Calculated properties

Calculations on holes in Ca2Bi2O2S3 (space group C2/m) with r²SCAN with spin–orbit coupling yield a S (600 K, doping 1e+18 cm⁻³) of 588 μV/K, a S (600 K, doping 1e+19 cm⁻³) of 390 μV/K, a S (600 K, doping 1e+20 cm⁻³) of 203 μV/K and a S (600 K, doping 1e+21 cm⁻³) of 83 μV/K.
Calculations on strontianite (SrCO3) (space group Pnma) (at 300 K) with r2SCAN yield a lattice thermal conductivity (κl) along [100] of 3.5 W m-1 K-1, a b-axis lattice thermal conductivity of 3.5 W m-1 K-1 and a κL,c of 3.5 W m-1 K-1. As measured, it has a thermal conductivity of 1.34 W/(m K) (polycrystal, 99% dense, 304 K, steady state).
Calculations on Zr5Si4 (space group P41212) with r2SCAN yield a plasma frequency of 2.3 eV, a ⟨v_F²⟩^(1/2) of 0.26 ×10⁶ m/s, a density of states at the Fermi level for both spins of 0.53 per eV per atom, an EPC constant λ of 0.36, a transport EPC parameter of 0.37 and a phonon energy ħω where cumulative λtr(ω) reaches λtr/2 of 20 meV.
Calculations on HfNb3Cr8 intermetallic (space group P3m1) with r2SCAN yield a normalized volume derivative of the magnetic moment, (V/M)(dM/dV) of 11.6 and a bulk modulus (K) of 220 GPa.
Calculations on La3RuPt2Sn3 intermetallic (space group P-62m) with r2SCAN yield a n(La 5d) per atom summed over filled states of 2.2, an occupied La 5d band center relative to the Fermi level of -2.54 eV, a n(La 4f) per atom summed over filled states of 0.2, an occupied La 4f band center relative to the Fermi level of -1.82 eV, a n(Ru 4d) per atom summed over filled states of 7.5 and an occupied Ru 4d band center relative to the Fermi level of -1.65 eV.
With r²SCAN+rVV10, we obtain for InBi (indium bismuthide) (space group P4/nmm) a magnetic moment per atom of 0.00 Bohr magnetons per atom.
Calculations on Na2HfGe2O7 (space group P-1) with r2SCAN yield an avg. Bader charge (Na) of 0.89 e, an avg. Bader charge (Hf) of 2.78 e, an avg. Bader charge (Ge) of 2.48 e and an avg. Bader charge (O) of -1.36 e.
Calculations on Mg2NiIn8 intermetallic (space group P4/mmm) with r2SCAN yield a computed energy band gap of 0.00 eV.
Calculations on Bi2ZnTiO6 (bismuth zinc titanate) (space group Cm) with r²SCAN+rVV10 yield a n(Ti 3d) per atom summed over filled states of 2.0, a centroid of the occupied Ti 3d PDOS (E_VBM = 0) of -4.35 eV, a n(O 2p) per atom summed over filled states of 5.0 and a centroid of the occupied O 2p PDOS (E_VBM = 0) of -3.59 eV.
Calculations on substitutional lithium on the mercury site (Li_Hg) in magnesium mercury selenide MgHg2Se3 (space group Imm2) (in the growth environment that most promotes this defect) with r²SCAN+rVV10 with HSE06 band edges yield an energy of formation for net charge +1 with the electron chemical potential at the VBM of 1.15 eV, an energy of formation for net charge 0 with the electron chemical potential at the VBM of 0.86 eV and an energy of formation for net charge -1 with the electron chemical potential at the VBM of 0.89 eV.
With r2SCAN, we obtain for Ti4GeC2As (space group P-6m2) a R at λ = 450 nm of 46 %, a R at λ = 550 nm of 47 %, a R at λ = 633 nm of 48 % and a R at λ = 650 nm of 50 %.
Calculations on a (2 1 1)-oriented surface of MoAl12 intermetallic (space group Im-3) (terminated by 2 Al over Al and, on the other side, terminated by Al over Al, Al and Al) with r2SCAN yield a mean surface energy γ of 1.38 J/m² and a tensile surface stress averaged over both faces and all in-plane directions of 0.7 N/m.
With r2SCAN, we obtain for MgPd6Cu intermetallic (space group P4/mmm) a zz component of the Mg electric-field-gradient tensor in its principal axis system of -0.04 ×10²¹ V/m², a zz component of the Cu electric-field-gradient tensor in its principal axis system of -0.32 ×10²¹ V/m², an electric field gradient asymmetry η at the copper nucleus of 0.00, a Cu quadrupolar coupling constant CQ (absolute value) of 1.73 MHz and a highest-frequency Cu NQR line of 0.864 MHz.
With r2SCAN, we obtain for a (0 0 1)-oriented surface of inverse spinel zinc orthostannate (space group P4122) (terminated by a half layer of Zn over ZnSnO4) an outward shift δz of outer Zn atoms with respect to mid-slab of -0.71 Å.
With r2SCAN, we obtain for WRh2Pt intermetallic (space group Ama2) a C_abs/V of a small sphere in water (400–700 nm) of 5.8 μm²/μm³ and a C_abs/V of a small sphere in water (700–1350 nm) of 2.8 μm²/μm³.
Calculations on CdCl2 (space group R-3m) with r²SCAN+rVV10 yield a bulk modulus B of 24 GPa.
With r²SCAN and PBEsol+U, we obtain for Ca6Co(CN2)2N3 (space group P21212) a largest thickness-shear coupling k² of 4.3 %, a max. e31,f (clamped film) of 0.64 C/m² and a maximum piezoelectric energy-harvesting figure of merit (FOM) of 3.2 GPa.
With PET-OMat-S (machine-learned potential), we obtain for ZrGaAl2 intermetallic (space group I4/mmm) an elastic stiffness constant C44 of 81.18 GPa, a Hill-averaged Poisson ratio of 0.216, a polycrystalline longitudinal sound velocity of 6.339 km s⁻¹, an aggregate shear-wave velocity VS of 3.815 km s⁻¹ and a Debye temperature (elastic) of 481.7 K.
With r²SCAN+rVV10, we obtain for a hexagonal GaS(0001)/hexagonal MoSe2(0001) junction a work of interfacial separation of 0.249 J/m², a minimum distance across the interface d_min of 3.54 Å and an interface dipole of -0.0343 eV.
Calculations on Ca2Ir2Zn3In (space group Cm) with r2SCAN yield a ΔHf of -0.42 eV/atom.
With MACE-MPA-0 (machine-learned potential), we obtain for CaMgGe2Al (space group I-4m2) (remark: without LO-TO splitting) a highest phonon wavenumber at q = 0 (without LO–TO splitting) of 277 cm^-1.
With r²SCAN+U, we obtain for orthorhombic terbium manganite a mean Tb Bader volume of 13.3 Å³, a mean Mn Bader volume of 7.7 Å³ and a mean O Bader volume of 12.1 Å³.
Calculations on a (1 0 1)-oriented surface of yttrium ruthenium boride YRu4B4 (space group I41/acd) (terminated by B over Ru) with r2SCAN yield a vacuum work function of 4.34 eV.
With r2SCAN, we obtain for the calcium zinc germanide Ca3ZnGe3 (space group C2/m) a C_abs/V of a small sphere in water (400–700 nm) of 9.7 μm²/μm³ and a C_abs/V of a small sphere in water (700–1350 nm) of 4.4 μm²/μm³.